Calculated properties

Task: estimate the r²SCAN result for Sc4Ta2Ge3C3 [C2/c].
Answer: average volume of scandium atoms by Bader partitioning 10.4 Å3, average volume of tantalum atoms by Bader partitioning 13.7 Å3, average volume of germanium atoms by Bader partitioning 24.5 Å3 and average volume of carbon atoms by Bader partitioning 14.8 Å3

Task: estimate the r2SCAN+SOC result for monoclinic Li2CrVSe4 [P2/m].
Answer: μ₀M_spin 0.39 T

Task: estimate the r²SCAN result for rhombohedral Fe3CuSb12 [R-3].
Answer: average volume of iron atoms by Bader partitioning 13.5 Å3, average volume of copper atoms by Bader partitioning 15.1 Å3 and average volume of antimony atoms by Bader partitioning 27.3 Å3

Experiment gives YTaO4 (P2/c) a formation enthalpy of -2067 kJ/mol (M' monoclinic, powder, 298 K, oxide melt solution calorimetry with literature oxide enthalpies).
Q: What does r2SCAN+rVV10 give for M'-YTaO4 [P2/c]?
A: The ΔH_f is -3.62 eV atom⁻¹.

Task: estimate the PBEsol result for tetragonal CaPdSi3 [I4mm].
Answer: bulk modulus B 101 GPa

Task: estimate the r²SCAN result for tetragonal Rh2TaAl [I4/mmm].
Answer: real relative permittivity (n² − k²) at 633 nm 14 and imaginary dielectric function ε_2(633 nm) 20

Task: estimate the r²SCAN result for Nb2Pd9Pt [P4/mmm].
Answer: N(E_F) 0.34 per eV per atom

Task: estimate the r²SCAN result for MnNi2Pd [P4/mmm].
Answer: N(E_F) 0.48 per eV per atom

Task: estimate the r²SCAN result for the a-ZrO2/In3W interface (remark: a learned potential made the glass; this method failed a lab check: effective work function on HfO₂).
Answer: Φ_m,eff 3.991 eV

Q: What does r2SCAN+rVV10 give for triclinic C18H20Ag2N4O6S2 [P-1]?
A: The bulk modulus divided by modulus of rigidity is 2.31, the longitudinal sound velocity v_L is 3.39 km/s, the shear wave velocity is 1.78 km/s, the average speed of sound is 1.99 km/s, the Debye temperature (Θ_D) is 277 K and the minimum phonon thermal conductivity is 0.84 W m-1 K-1.

Q: What does r2SCAN+rVV10 give for orthorhombic RbI2Br4 [Fddd]?
A: The number of electrons in occupied 4p states per Rb atom is 6.0, the rubidium 4p band centre (filled states only, Fermi level at zero) is -10.23 eV, the number of electrons in occupied 5p states per I atom is 4.7, the iodine 5p band centre (filled states only, Fermi level at zero) is -2.33 eV, the number of electrons in occupied 4p states per Br atom is 5.4 and the bromine 4p band centre (filled states only, Fermi level at zero) is -2.11 eV.

Task: estimate the r²SCAN result for tetragonal Ba3Hf2O5S2 [I4/mmm] (T = 300 K).
Answer: v_median of heat carriers along the axis of smallest κ 2.3 km/s and median relaxation time τ of the heat carriers in the most thermally resistive direction 42 ps

Task: estimate the r2SCAN+rVV10 result for monoclinic Ba6BiSb2At3 [C2/m].
Answer: Sb quadrupolar coupling constant C_Q (absolute value) 62.6 MHz and highest pure quadrupole resonance frequency of antimony 18.8 MHz

Q: What does r2SCAN+rVV10 give for cubic ordered Hg0.875Cd0.125Ga2O4 [P-43m]?
A: The theoretical density is 8.05 g/cm³, the E_hull (compound itself excluded from the hull) is 36 meV per atom and the atomisation energy per atom is 4.27 eV atom⁻¹.

Task: estimate the r2SCAN+U result for triclinic CaSc2MoO6 [P1].
Answer: density of states effective mass for electrons 6.4 m₀, N_C (300 K) 4.1e+20 per cm³, energy separation to the next conduction band of the same spin 0.90 eV, hole effective mass 17 m₀, density-of-states mass m_d* for holes 20 m₀ and valence-band effective DOS at 300 K 2.3e+21 per cm³

Q: What does r2SCAN+U give for monoclinic Ca2TaMoO6 [C2/m]?
A: The VB1–VB2 splitting in the spin channel of the VBM is 0.12 eV.